Computed values

Formula & Method & Birefringence in HSE06 & Refractive index in HSE06 & expt. \\
\hline
2H-MoTe₂ & HSE06, on the structure from r²SCAN+D4, of the electrons alone, at long wavelengths & 1.420 & 3.835 & size of the birefringence 1.54 (roughly, negative, for light of 1,550 nm, by spectroscopic ellipsometry, on exfoliated multilayer flakes), refractive index 4.9 (2H, single crystal, in the basal plane, 77 K, long-wavelength limit, n-type) \\